Calculated properties

| Formula | Space group | System | Functional | Result | lab value |
|---|---|---|---|---|---|
| cubic CuSe2 | - | - | PBEsol | lowest optical phonon at the zone centre (negative if imaginary) 78.18 cm⁻¹; mean linear thermal expansion coefficient at 300 K 14.43 10⁻⁶/K; mean Grüneisen parameter at 300 K 1.560; heat capacity at constant pressure at 300 K 74.70 J/(mol K); entropy at 298.15 K 116.13 J/(mol K) | - |
| LaRu2P2 | I4/mmm, No. 139 | - | PBEsol, quasi-harmonic to first order, at constant pressure | heat capacity at constant pressure at 300 K by PBEsol 113.5 J/(mol K) | - |
| ThOTe | P4/nmm | temperature: 300 | PET-MAD, anharmonic (SCPH), at 300 K, on a structure that the potential relaxed and DFT didn't | volume at 300 K by SCPH in a learned potential 23.27 Å³ per atom; vibrational entropy at 300 K by SCPH in a learned potential 103.5 J/(mol K) | volume 21.27 Å³/atom (100 K, diffraction) |
| NaCl-type LaP | - | - | PET-OMAD-S (machine-learned potential) | mean linear thermal expansion coefficient at 300 K 16.40 10⁻⁶/K; mean Grüneisen parameter at 300 K 2.287; heat capacity at constant pressure at 300 K 49.52 J/(mol K); entropy at 298.15 K 77.10 J/(mol K) | heat capacity 44.36 J/(mol K) (single crystal, 300 K, relaxation calorimetry) |